| Crystal | Symmetry | System | Method | Remark | Result | measured |
|---|---|---|---|---|---|---|
| CaYPd2Al4 | Amm2 | - | r2SCAN | - | L* value 78; CIE 1976 a* coordinate 2; CIELAB b* -1; CIELAB chroma C* 2 | - |
| KRbEu2O4 | P2/m | 1 + 1 superlattice | PBEsol | - | D_calc 5.985 g/cm3; average distance from each atom to its closest neighbor 2.469 Å; a-axis lattice constant 6.126 Å; cell length b 3.537 Å; length of lattice vector c 6.631 Å; lattice parameter β (conventional cell) 108.0 ° | - |
| LiSr4B3N6 | Im-3m | - | BEEF-vdW | - | volume 15 Å3/atom | volume 14.80 Å³/atom (diffraction) |
| Fe6Zn5 | C2/m | u: 6.6, double counting: fixed, bands: pbesol, kelvin: 600 | PBEsol+DMFT at 600 K with U = 6.6 eV and a fixed double counting | - | smaller of the magnetic-ion shares of the valence and conduction band edge states in DMFT, taken as 0 when no gap exists or a wide band sets it 0.00 % | - |
| Sb2TeS2 | R3m | - | HSE06+D3 | - | formation energy -0.2 eV atom⁻¹ | - |
| RbPrTe4 | P4/nbm | at T = 300 K | r2SCAN+rVV10 | - | lattice heat conductivity 1.2 W/mK; lattice thermal conductivity κ_pure of isotopically pure material 1.2 W/mK; lattice thermal conductivity including grain-boundary scattering (100 nm grains) 0.94 W/mK; lattice thermal diffusivity α_L 1.1 mm²/s; isochoric heat capacity per unit volume 1.11 MJ/(m³ K); anharmonic phonon linewidth as a percentage of phonon frequency (weighted by heat capacity) 2.4 | - |
| Pt7Zn | Fm-3m | - | r2SCAN | - | Drude plasma energy ħΩ_p 7.26 eV; root-mean-square Fermi velocity 4.98 ×10⁵ m/s; ρλ 5.17 ×10⁻¹⁶ Ω m² | - |
| KV5S8 | Cm | - | r2SCAN | - | m_e* 2.10 m_e | - |
| Ba2SbTe5 | I4mm | - | r2SCAN+rVV10 | - | unscreened Drude plasma frequency ħω_p 4.23 eV; minimum principal-axis bare plasma energy ħω_p,min 1.07 eV; lowest plasmon energy 12.86 eV; fraction of incident sunlight absorbed by an opaque specimen 53 %; T_lum (film thickness 10 nm) 56 %; width of the hyperbolic frequency range 1.08 eV | - |
| Pd3Te2 | Cmcm | neutral Pd vacancy (V_{Pd}), Wyckoff site 8f, x = 0, y = 0.34, z = 0.57, Pd-rich chemical potential | r2SCAN | - | formation energy before relaxation 0.52 eV; change in total magnetic moment 0.0 μ_B | - |
| ZnMn2GaO6 | P1 | at T = 300 K | r2SCAN+U | - | third-order force as a percentage of the second-order force for classical thermal displacements 15; % of heat-carrying phonon scattering from 4ph processes 6; wave-like tunneling share of κ_L in percent 4 | - |
| RbNaO(001) | P4/nmm | - | r2SCAN | - | surface energy per unit area 0.2 J/m^2 | - |
| Y2ThN | Immm | - | r2SCAN+rVV10 | - | D_calc 7.23 g/cm3; energy relative to competing phases 179 meV per atom; atomisation energy per atom 5.80 eV atom⁻¹; total DOS at the Fermi energy 0.97 per eV per atom | - |
| B1 MgO(100) on a hexagonal LaBr3(10-11) substrate | - | - | r2SCAN+rVV10 | - | interfacial work of separation 0.20 J/m^2; shortest nearest-neighbor distance across the interface 3.04 Å; interfacial dipole shift -0.04 eV | - |
| CaRu4P3 | P4/mmm | - | r2SCAN | metallic, and in good metals electrons carry most of the heat | B/G ratio 1.54; v_l 5.19 km s⁻¹; transverse acoustic velocity 3.06 km s⁻¹; average sound velocity 3.39 km s⁻¹; Debye temperature T_D 406 K; κ_ph,min 1.0 W/mK | - |
| ScTi2InC | P4/mmm | - | r2SCAN | - | computed E_gap 0.0 eV | - |
| PdS2O6F2 | P-3 | - | r2SCAN+rVV10 | - | m_e* 35.00 m_e | - |
| Zr4ZnGa3 | Imm2 | - | r2SCAN | - | net magnetization 0.0 μB per atom | - |
| Ni4AuZn5 | P4/mmm | - | r2SCAN | - | unscreened Drude plasma frequency ħω_p 6.34 eV; minimum principal-axis bare plasma energy ħω_p,min 5.88 eV; lowest plasmon energy 13.32 eV; Q_LSP (−ε′/ε″) at 633 nm 0.68; fraction of incident sunlight absorbed by an opaque specimen 35 %; T_lum (film thickness 10 nm) 37 % | - |
| junction between InxGa1−xAs (x = 0.375) and In0.8125Ga0.1875As0.0625P0.9375, coherently strained to (001)-oriented In0.375Ga0.625As | - | - | HSE06+SOC | - | conduction band offset (In0.8125Ga0.1875As0.0625P0.9375 relative to In0.375Ga0.625As) 0.296 eV; valence band offset (In0.375Ga0.625As relative to In0.8125Ga0.1875As0.0625P0.9375) 0.413 eV; computed band gap E_g of In0.375Ga0.625As 0.743 eV; computed band gap E_g of In0.8125Ga0.1875As0.0625P0.9375 1.45 eV | - |
| Pt9Ga2Sb | P4/mmm | - | r2SCAN | - | EFG tensor eigenvalue V_zz for Ga -0.39 ×10²¹ V/m²; gallium electric field gradient (EFG) asymmetry parameter 0.00; magnitude of e²qQ/h at the Ga site 1.61 MHz; highest-frequency Ga NQR line 0.806 MHz; EFG tensor eigenvalue V_zz for Sb 4.47 ×10²¹ V/m²; antimony electric field gradient (EFG) asymmetry parameter 0.00 | - |
| Al2(SeO4)3 | R-3 | at T = 600 K | r2SCAN | - | a-axis phonon thermal conductivity κ_ph 1.7 W/mK; b-direction phonon thermal conductivity k_ph 1.7 W/mK; lattice thermal conductivity along the c axis 1.4 W/mK | - |
| Ni5O4(AsO4)2 | C2 | neutral O vacancy (V_{O}), 4c site (0.09, 0.83, 0.86), under O-rich conditions | r2SCAN+U | - | change in total magnetic moment -2 μ_B | - |
| ZnHgS2 | Pmn21 | - | r2SCAN+D3(BJ)-ATM | - | formation energy -0.6 eV atom⁻¹ | - |